{"formula": "CsPH2", "sg": "Imm2", "xc": "HSE06", "calculated band gap Eg [eV]": 2.75}
{"formula": "inverse spinel Zn2SnO4", "sg": "P4_322", "xc": "HSE06", "calculated band gap Eg [eV]": 3.25}
{"formula": "C4H12Pb", "sg": "Pnma", "xc": "HISS", "calculated band gap Eg [eV]": 5.88}
{"formula": "Sc2RuNi", "sg": "P4/mmm", "xc": "LDA (VWN)", "calculated band gap Eg [eV]": 0.00}
{"formula": "In4Co4BiSb3", "sg": "P-43m", "xc": "AM05", "calculated band gap Eg [eV]": 0.00}
{"formula": "Ta5BSn3", "sg": "P6_3/mcm", "case": "at the lattice parameters of Zr5BSn3", "xc": "r2SCAN", "calculated band gap Eg [eV]": 0.00}
{"formula": "CdSnTeO6", "sg": "P312", "xc": "HSE06", "calculated band gap Eg [eV]": 3.31}
{"formula": "ZrSn2S3Se3", "sg": "P3m1", "case": "+1% biaxial strain in the (0001) plane, other dimensions held", "xc": "HSE06+D3(BJ)", "calculated band gap Eg [eV]": 1.18}
{"formula": "Y3Sb2Te3", "sg": "I4/mmm", "xc": "r²SCAN+rVV10", "calculated band gap Eg [eV]": 0.00}
{"formula": "Na2CdSe2", "sg": "P3m1", "xc": "HSE06", "calculated band gap Eg [eV]": 1.47}
{"formula": "BaAu2HfSe4", "sg": "I222", "xc": "MS0", "calculated band gap Eg [eV]": 1.42}
{"formula": "Al26Ti6O43", "sg": "R-3", "xc": "r2SCAN", "calculated band gap Eg [eV]": 0.00}
{"formula": "Pd7SnSi2", "sg": "I4/mmm", "xc": "HSE06", "calculated band gap Eg [eV]": 0.00}
{"formula": "YCuTe2", "sg": "P-3m1", "xc": "r²SCAN+rVV10", "calculated band gap Eg [eV]": 1.11, "lab value": "YCuTe2 (low-temperature trigonal, P-3m1): band gap = 0.6 eV (ceramic)"}
{"formula": "Ni3In2Bi5", "sg": "P2_1/m", "xc": "r²SCAN+rVV10", "calculated band gap Eg [eV]": 0.00}
{"formula": "ordered Ga0.2Al0.8P", "sg": "I-4", "case": "(110)-plane biaxial strain: +0.5%", "xc": "PBEsol+SOC", "calculated band gap Eg [eV]": 1.41}